formula	space group	system	functional	static dielectric constant	measured
Ga3 K2	I4/mmm	-	r2SCAN	18.8	-
Hf1 Mg1 S5 Sr2	Cmc21	-	r2SCAN	22.3	-
calcium metavanadate (CaV2O6)	C2/m	-0.5% uniaxial strain along [001]	PBEsol	11.3	unstrained CaV2O6 (C2/m): static permittivity = 10.2 (ceramic, microwave frequency)
gamma-lithium beryllium silicate	-	-	r2SCAN	6.4	-
Ge1 O5 Sn1 Sr1	C2/c	-	r2SCAN	11.2	-
witherite (barium carbonate)	-	-	r2SCAN	7.4	static permittivity = 8.53 (witherite, at 1 MHz)
9R-barium metasilicate	-	-3% uniaxial strain along [1-100]	PBEsol	18.0	unstrained BaSiO3 (P212121): static permittivity = 11.1 (polycrystal, 92.4% dense, Hakki-Coleman resonator)
strontium metatantalate (SrTa2O6)	C2/m	+3.6% shear strain between [100] and [010]	r2SCAN	12.3	unstrained SrTa2O6 (phase not stated): static permittivity = 110
rubidium hafnium chloride (Rb2HfCl6)	P-3m1	on the lattice of Rb2TiCl6	PBEsol	8.2	-
As2 Ba1 O8 Pt1	C2/m	-	r2SCAN	10.4	-
Co1 S3 V1	P21/m	-	r2SCAN+rVV10 and HSE06	16.2	-
RbTl2NbSe4	I-42m	-	PBEsol	15.4	-